Computed values

- P-3m1 MgBr2(0001) on P63/mmc TlInS2(0001): r²SCAN+rVV10 with HSE06 band edges VBO (MgBr2 − TlInS2) -3.81 eV, CBO (MgBr2 − TlInS2) 0.865 eV
- Pr2H2Br3Cl [P3m1]: r²SCAN+rVV10 shifted to the HSE06 gap n(E ⊥ c) at 589 nm 2.15, index of refraction along c at a wavelength of 589 nm 2.02
- Ba2Pt3Zn6(10-10) [P-62m, hexagonal], 20.3 Å film: HSE06 theoretical bandgap 0.00 eV
- Mg3PtCu2 [P-3m1, trigonal]: r2SCAN absorption cross section per unit volume of a small sphere in water from 400 to 700 nm 19 μm²/μm³, absorption cross section per unit volume of a small sphere in water from 700 to 1350 nm 2.3 μm²/μm³
- Zn5TeSe4 [I-4m2, tetragonal]: r2SCAN Pugh's ductility index (B/G) 2.13, longitudinal sound velocity 4.32 km/s, shear wave velocity 2.32 km/s, average acoustic velocity 2.59 km/s, Debye temp. 268 K, κ_min 0.60 W/(m·K)
- Hf4Nb3C7 [C2/m]: LDA+SOC density of states within about 0.4 eV of the Fermi energy 0.288 states/eV per atom
- Rh2AgSn [Fm-3m, cubic]: PET-MAD-S 1.6 (machine-learned potential) lowest Γ-point phonon frequency excluding acoustic modes (imaginary reported as negative) 130.1 1/cm
- WC-type zirconium monosulfide: HSE06 lowest Γ-point phonon frequency excluding acoustic modes (imaginary reported as negative) 320.7 1/cm
- ZrIr3 on InP(001): r2SCAN interface energy per unit area 0.12 J m-2
- CaNi4In6 [P-6m2, hexagonal]: r2SCAN shear modulus 38 GPa, Young modulus 101 GPa
- Al2SiO5 [C2/m, monoclinic]: r2SCAN volume 9.3 Å^3/atom [experimental value: Al2SiO5 (P-1): volume 9.14 Å³/atom (diffraction)]
- Li5InS4 [P2_1/m, monoclinic]: r²SCANh volume 17.8 Å^3/atom
- Sr4LaY3Te8 [R-3m]: HSE06 theoretical SOC-corrected band gap 0.00 eV
- Na2MnI5Br [I4mm, tetragonal]: r2SCAN lowest Γ-point phonon frequency excluding acoustic modes (imaginary reported as negative) -34.71 1/cm
- BaSrCrSnO6 [F-43m, cubic]: PBEsol volume 12.5 Å^3/atom
- Li4GeIrO6 [C2, monoclinic]: r2SCAN Ge–O nearest-neighbor distance 1.90 angstrom, Ir–O nearest-neighbor distance 1.97 angstrom, Li–O nearest-neighbor distance 2.05 angstrom
- TiTaNiAu [P4mm]: PBEsol Debye temperature from elastic constants 336.0 K
- Cs3InO3 [C2/m]: r²SCAN+rVV10 theoretical minimum direct band gap 2.74 eV
- Ba3Al2Sn2 [Immm, orthorhombic]: r2SCAN volume 36.1 Å^3/atom [experimental value: volume 35.41 Å³/atom (diffraction)]
- amorphous Ti51W22Si15Nb12 oxide: r²SCAN+rVV10 (remark: a learned potential made the glass; this method failed its lab check; its conductivities tend to be low) Allen–Feldman thermal conductivity κAF at T = 600 K 0.984 W/(m·K)
- Cu2AlBS4 [I-4, tetragonal]: HSE06 theoretical minimum direct band gap 3.00 eV, theoretical SOC-corrected band gap 2.99 eV
- SrAuAs [P63/mmc], on the lattice of SrAuP: PBEsol GH 44.57 GPa, Young's modulus E in the Hill approximation 114.9 GPa, C11 209.0 GPa, C12 106.7 GPa, C13 43.98 GPa, C33 97.99 GPa
- ScNbO4 [Cmc21], +1.6% biaxial strain in the (001) plane: HSE06 (remark: without LO-TO splitting) highest-frequency Γ mode without LO–TO splitting 974 1/cm
- K3VSe4 [I-43m, cubic]: DD-r²SCANH theoretical bandgap 2.77 eV